DFT results

compound & space group & case & experiment & method & remark & result \\
\hline
alpha-ruthenium tetraphosphide & - & treated as non-magnetic & - & r²SCAN & - & rigidity modulus 115 GPa; Young's modulus E 277 GPa \\
rhombohedral thallous oxide & R$\bar{3}$m, rhombohedral & - & volume 22.51 Å³/atom (diffraction) & PBEsol & - & mean atomic volume 22.5 A^3/atom \\
cubic ordered In$_{0.25}$Ga$_{0.75}$Sb & P$\bar{4}$3m, cubic & - & - & PBEsol+D3 & doubtful: it includes the strain energy of another functional's geometry & mixing enthalpy with respect to F$\bar{4}$3m GaSb and F$\bar{4}$3m InSb 8.775 meV atom⁻¹ \\
rhombohedral NaZr$_2$H$_3$O$_3$ & R3m, rhombohedral & - & - & r²SCAN+rVV10 & - & density 4.21 g/cc; formation energy ΔE$_{cp}$ relative to the most competing phases 112 meV atom⁻¹; cohesive energy E$_c$ 5.15 eV/atom \\
cubic PbSn$_2$ & Fm$\bar{3}$m, cubic & - & - & PBE+SOC & - & electronic density of states near the Fermi level (within about 0.2 eV) 0.416 states/eV per atom \\
RbSrCl3 & R-3 & - & - & r²SCAN+rVV10 & - & magnetic moment 0.00 μB/atom \\
monoclinic AgTcO(PO$_4$) & C2/c, monoclinic & - & - & r²SCAN & - & formation energy per atom -1.70 eV/atom \\
tetragonal Sr$_2$FeTaO$_6$ & I4/m, tetragonal & double counting: following, kelvin: 600 & Sr2FeTaO6 (alloy, Pnma): band gap 2.08 eV (nanostructure, diffuse reflectance) & PBEsol+DMFT at 600 K, paramagnetic & - & DMFT spectral gap in the paramagnetic state 3.3 eV; largest long-lived local moment along one axis in paramagnetic DMFT 4.7 μB; maximum DMFT instantaneous local moment √⟨m_z²⟩ 4.72 μB \\